Simulation summary

- c-boron arsenide, [001] axis strained by +2.4%, remaining dimensions unchanged: PBE calculated direct gap Eg,dir 3.175 eV [experiment: unstrained BAs (F-43m): smallest direct gap = 4.12 eV (298 K, ellipsometry)]
- ordered In₀.₅Ga₀.₅Te, freestanding sheet: PBE calculated direct gap Eg,dir 1.270 eV
- antifluorite lithium sulfide, P = 3 GPa: HSE06 calculated direct gap Eg,dir 5.833 eV
- GaAl2Sb2As (P3m1): PBE (remark: doubtful: the gap is so narrow that the bands may be crossed or inverted) calculated direct gap Eg,dir 0.063 eV
- ferroelectric LiNbO3 (R3c), at 4 GPa: PBE calculated direct gap Eg,dir 3.709 eV [experiment: LiNbO3 (R3c) at ambient pressure: smallest direct gap = 4.3 eV (single crystal, 298 K, direct transition)]
- SnGeSSe (R3m), -1.5% isotropic strain within the (0001) plane: PBEsol (remark: doubtful: the gap is so narrow that the bands may be crossed or inverted) calculated direct gap Eg,dir 0.211 eV
- Al₃PAsSb (Imm2): HSE06@PBE calculated direct gap Eg,dir 1.838 eV
- AlBAs₂ (P4̄m2), P = 2 GPa: r²SCAN calculated direct gap Eg,dir 0.992 eV
- Zn₂MgTe₃ (P3m1), at the lattice parameters of MgCd₂Te₃: r²SCAN calculated direct gap Eg,dir 1.418 eV
- B1 calcium telluride: PBE0@PBE calculated direct gap Eg,dir 4.261 eV
- alpha-lithium aluminate, P = 4.5 GPa: HSE06@PBE calculated direct gap Eg,dir 8.723 eV
- lithium niobite (LiNbO₂), +0.75% isotropic strain within the (0001) plane: HSE06@PBE calculated direct gap Eg,dir 2.377 eV
- ordered W₀.₂₅Mo₀.₇₅Te₂ (Pmm2), (010)-plane biaxial strain: +2%, cell clamped out of plane: PBE0@PBE calculated direct gap Eg,dir 1.928 eV
- CaAl2Si2-type Cd₂BaAs₂ (P3̄m1): MS2 calculated direct gap Eg,dir 0.594 eV [experiment: band gap = 0.73 eV (powder, photoluminescence)]
- GeZrO4 (Cmmm): GW (G0W0 from PBE) calculated direct gap Eg,dir 2.645 eV
- potassium tetrafluoroaurate (I4/mcm): optB88-vdW calculated direct gap Eg,dir 2.276 eV